Simulation summary

| formula | space group | case | functional | remark | energy of formation [eV/atom] | measured |
|---|---|---|---|---|---|---|
| Ag<sub>7</sub>Cu<sub>2</sub> | No. 139 | - | BEEF-vdW | doubtful: it includes the strain energy of another functional's geometry | 0.07 | - |
| tetragonal AgCl2Cs2F4Tl | I4/mmm, no. 139 | - | r2SCAN+SOC | - | -1.98 | - |
| Ba<sub>4</sub>SiGeTe<sub>4</sub>Se<sub>4</sub> | No. 6 | - | PBEsol | - | -1.20 | - |
| CsAgScCl<sub>5</sub> | No. 15 | - | r2SCAN+rVV10 | - | -2.01 | - |
| La<sub>5</sub>YSc<sub>4</sub>Al<sub>5</sub>SiO<sub>23</sub>N | No. 5 | - | HSE06 | - | -3.40 | - |
| zincblende CoN | - | - | WC | doubtful: it includes the strain energy of another functional's geometry | 0.01 | - |
| C<sub>20</sub>H<sub>24</sub>Mo<sub>2</sub>N<sub>2</sub>O<sub>8</sub> | No. 2 | - | r2SCAN+rVV10 | - | -0.40 | - |
| Zr<sub>5</sub>IrGa<sub>2</sub> | No. 139 | - | mBEEF | doubtful: it includes the strain energy of another functional's geometry | -0.49 | - |
| CoMnBr4 | C2/m | - | r2SCAN+U+rVV10 | - | -0.96 | - |
| CaAg<sub>2</sub>Ga<sub>2</sub> | No. 139 | - | r2SCAN | - | -0.31 | - |
| LiPa<sub>2</sub>Br<sub>11</sub> | No. 72 | - | r2SCAN+rVV10 | - | -1.52 | - |
| GdSc3(BO3)4 | R32 | - | r2SCAN | - | -3.27 | - |
| NbIrGe | No. 187 | - | vdW-DF-cx | - | -0.57 | - |
| ordered Sc<sub>0.5</sub>Al<sub>0.5</sub>N | No. 65 | - | PBEsol | - | -1.60 | - |
| inverse spinel Mg2SnO4 | Imma | - | r2SCAN | - | -2.55 | - |
| β-CsCoO<sub>2</sub> | - | - | r2SCAN | - | -1.46 | - |
| Bi<sub>2</sub>Re<sub>3</sub>O<sub>12</sub> | No. 41 | - | r2SCAN | - | -1.65 | - |
| C<sub>14</sub>H<sub>20</sub>AuF<sub>12</sub>N<sub>2</sub>O<sub>2</sub> | No. 13 | - | BEEF-vdW | doubtful: it includes the strain energy of another functional's geometry | -0.64 | - |
| HfTeSe<sub>4</sub> | No. 10 | - | HSE06 | doubtful: it includes the strain energy of another functional's geometry | -0.72 | - |
| Sc(NO3)3 | P21/c | - | r2SCAN+rVV10 | - | -1.00 | - |
| Sc4Ga3Sn | Imm2 | - | r2SCAN | - | -0.67 | - |
| Cd<sub>3</sub>Mg<sub>3</sub>S<sub>2</sub>Te<sub>4</sub> | No. 6 | - | PBEsol | - | -0.69 | - |
| Au<sub>2</sub>B | No. 194 | - | PBEsol | - | 0.45 | - |
| ilmenite-type MgTiO<sub>3</sub> | - | - | r2SCAN | - | -3.26 | formation enthalpy = -1570 kJ/mol (298 K, Kubaschewski's thermochemical tables) |
| Pd<sub>4</sub>Au<sub>3</sub>Bi<sub>2</sub> | No. 12 | - | r2SCAN | - | -0.14 | - |
| ScRhW<sub>3</sub>O<sub>12</sub> | No. 148 | - | r2SCAN | - | -2.31 | - |
| NaLi2Fe(CO3)(PO4) | P21 | - | r2SCAN+U | - | -2.19 | - |
| Sr<sub>2</sub>ZnH<sub>6</sub> | No. 164 | - | LDA | doubtful: it includes the strain energy of another functional's geometry | -0.51 | - |
| HgBe<sub>3</sub>S<sub>2</sub>Se<sub>2</sub> | No. 25 | - | rSCAN | - | -0.81 | - |
| VZnBi | I4/mmm | - | r2SCAN-L | - | 0.11 | - |
| TiGaRuIr | No. 166 | superlattice with 2/2 periodicity | PBEsol | - | -0.72 | - |
| LaZrIn<sub>2</sub> | No. 47 | - | r2SCAN | - | -0.48 | - |